First-principles data

Compound  Symmetry  Case  Functional  Remark  Highest optical phonon frequency at Γ [cm-1]  measured
Li3MgPd4Zn4  Cm  -  SevenNet-l3i5 (machine-learned potential)  without LO-TO splitting  398  -
thortveitite-type O₇P₂Zn₂  -  -  DFT-r2SCAN  has imaginary modes; without LO-TO splitting  1121  -
AsSTa  #129  -  MACE-MPA-0 (machine-learned potential)  without LO-TO splitting  275  -
IPbTeTl  #160  -  DFT-r2SCAN  without LO-TO splitting  109  -
KO₃PdSm  #12  -  DFT-r2SCAN  without LO-TO splitting  674  -
ordered Mg₀.₂Cd₀.₂Zn₀.₆S  #160  -  MACE-MPA-0+D3(BJ) (machine-learned potential)  without LO-TO splitting  384  -
Au₄Ca₃Sc  #123  -  PET-MAD-S 1.6 (machine-learned potential)  without LO-TO splitting  216  -
Mn5Fe  P-62m  +2.25% shear strain between [11-20] and [1-100]  DFT-PBEsol  without LO-TO splitting  300  -
O₃SnSr  #63  uniaxial strain ε = +1.6% along [100]  DFT-PBEsol  without LO-TO splitting  652  -
MgGa2O4  P4122  -  DFT-r2SCAN  without LO-TO splitting  736  MgGa2O4 (alloy, Fd-3m): highest zone-centre phonon 752.2 cm⁻¹ (Raman)
Al₅CoLa  #123  at 1.5 gigapascals  DFT-HSE06  without LO-TO splitting  395  -
BaCaO₃Pt  #12  -  DFT-r2SCAN  without LO-TO splitting  646  -
ordered LiCl₀.₅I₀.₅  #122  -3% (001) biaxial strain  DFT-PBEsol  without LO-TO splitting  401  -
Al₂CuNi₂  #156  -  PET-OMat-S (machine-learned potential)  without LO-TO splitting  386  -
IrNiW₂  #25  uniaxial strain ε = -3% along [100]  DFT-PBEsol  without LO-TO splitting  230  -
Ba2PdPtO6  P-3m1  -  DFT-r2SCAN  has imaginary modes; without LO-TO splitting  603  -
Cu₃Pt₂  #139  -  PET-MAD-S 1.6 (machine-learned potential)  without LO-TO splitting  232  -
Cl₄In₂KTl  #10  -  DFT-r2SCAN  without LO-TO splitting  152  -
Au₂Ni  #139  -  HSEsol  without LO-TO splitting  214  -
Cd₂Cs₂S₄Sr  #12  -  SevenNet-l3i5 (machine-learned potential)  without LO-TO splitting  282  -
Co₄Ni₂TaTi  #25  -  PET-OMat-S (machine-learned potential)  without LO-TO splitting  269  -
BaMgSbF  P4/nmm  -  DFT-PBEsol  without LO-TO splitting  285  -
H₂PbS  #8  -  rev-vdW-DF2  without LO-TO splitting  4211  -
Cs₂O₈PbSe₂  #166  -  MACE-MPA-0 (machine-learned potential)  without LO-TO splitting  849  -
Sc₅Si₃  #193  -  DFT-r2SCAN  without LO-TO splitting  348  -
ordered In₀.₂Ga₀.₄Al₀.₄P  #44  -  GFN1-xTB (tight binding)  without LO-TO splitting  399  -
beta-Cu2HgI4  I-42m  -  r2SCAN+rVV10  without LO-TO splitting  145  -
MnO₆Sr₂Zr  #225  -  r2SCAN+U  has imaginary modes; without LO-TO splitting  829  -
Al₂GaIn₃N₆  #5  -  DFT-PBEsol  without LO-TO splitting  680  -
BaO₆Ta₂  #55  -  HISS  without LO-TO splitting  875  -
Ag₂Ba₃S₄  #12  -  r2SCAN+rVV10  without LO-TO splitting  257  -
Cs2Rb2OAt2  I4/mmm  -  SG4  without LO-TO splitting  245  -